trigonal Rb₃ScNb₂O₈ (P-3m1) by r2SCAN meta-GGA -> theoretical density 4.14 g cm⁻³, decomposition energy (negative if stable) 18 meV per atom, E_coh per atom 5.80 eV per atom
hexagonal Ba(SH)I (P6₃mc) by r2SCAN+rVV10 -> theoretical density 3.73 g cm⁻³, decomposition energy (negative if stable) 76 meV per atom, E_coh per atom 3.75 eV per atom
trigonal LiSc₂Nb₆O₁₁ (P-3m1) by r2SCAN meta-GGA -> theoretical density 5.73 g cm⁻³, E_coh per atom 6.75 eV per atom, electronic DOS g(EF) 0.204 per eV per atom
amorphous 96.4ZrO₂·3.6Al₂O₃ by r2SCAN+rVV10 (remark: a learned potential made the glass) -> density (d) 5.416 g cm⁻³, Young's modulus of elasticity 144 GPa, average number of nearest neighbors per cation 6.48, mean bond distance 2.117 Å, per-atom formation energy -3.64 eV per atom
3R-NbS2 (R3m) by r2SCAN+rVV10 -> theoretical density 4.41 g cm⁻³, decomposition energy (negative if stable) -2 meV per atom, E_coh per atom 5.51 eV per atom; vs experiment: density = 4.4 g/cm³ (rhombohedral, 298 K); NbS2 (phase not stated): cohesive energy = 5.68 eV per atom
amorphous Zn50Ga27Si17Ge6 oxide by r2SCAN+rVV10 (remark: a learned potential made the glass) -> mass per unit volume 4.71 g cm⁻³
Y2Sc3Ni3 (P4mm) by r2SCAN meta-GGA -> theoretical density 5.15 g cm⁻³, decomposition energy (negative if stable) 67 meV per atom, E_coh per atom 4.57 eV per atom, electronic DOS g(EF) 0.79 per eV per atom
delafossite-type CuTaN₂ by r2SCAN meta-GGA -> theoretical density 9.15 g cm⁻³, decomposition energy (negative if stable) 149 meV per atom, E_coh per atom 6.06 eV per atom
orthorhombic ZnPt₃O₄ (Cmmm) by r2SCAN meta-GGA -> theoretical density 11.73 g cm⁻³, decomposition energy (negative if stable) 103 meV per atom, E_coh per atom 4.43 eV per atom
orthorhombic V₂O₅ (Cmm2) by r2SCAN meta-GGA -> theoretical density 3.45 g cm⁻³, decomposition energy (negative if stable) 38 meV per atom, E_coh per atom 5.78 eV per atom; vs experiment: V2O5 (Pmmn): cohesive energy = 5.56 eV per atom; V2O5 (α, Pmmn): density = 3.4 g/cm³
orthorhombic Pd₄Ag₃Hg (Pmmm) by r2SCAN meta-GGA -> theoretical density 12.02 g cm⁻³, decomposition energy (negative if stable) 15 meV per atom, E_coh per atom 3.30 eV per atom, electronic DOS g(EF) 0.30 per eV per atom
Ta3Al (Cmcm) by r2SCAN meta-GGA -> theoretical density 13.64 g cm⁻³, decomposition energy (negative if stable) 38 meV per atom, E_coh per atom 7.06 eV per atom, electronic DOS g(EF) 0.40 per eV per atom
witherite (BaCO₃) (Pnma) by r2SCAN meta-GGA -> theoretical density 4.30 g cm⁻³, E_coh per atom 6.09 eV per atom; vs experiment: density = 4.3 g/cm³ (synthetic)
tetragonal Zn₃P₂S₈ (P-4n2) by r2SCAN meta-GGA -> theoretical density 3.06 g cm⁻³, decomposition energy (negative if stable) -4 meV per atom, E_coh per atom 3.24 eV per atom
tetragonal Y₂Ga₉Sn (P4/mmm) by r2SCAN meta-GGA (remark: elastically unstable) -> theoretical density 6.50 g cm⁻³
rhombohedral KNdSe₂ (R-3m) by GGA-PBEsol (remark: not the ground state) -> theoretical density 4.755 g cm⁻³, mean nearest-neighbour (NN) spacing 3.019 Å, lattice parameter a 4.283 Å, lattice parameter c 22.51 Å, mean bond length between the K site and its 6 nearest neighbours 3.302 Å; vs experiment: a = 4.313 Å (single crystal, 300 K, single-crystal X-ray diffraction)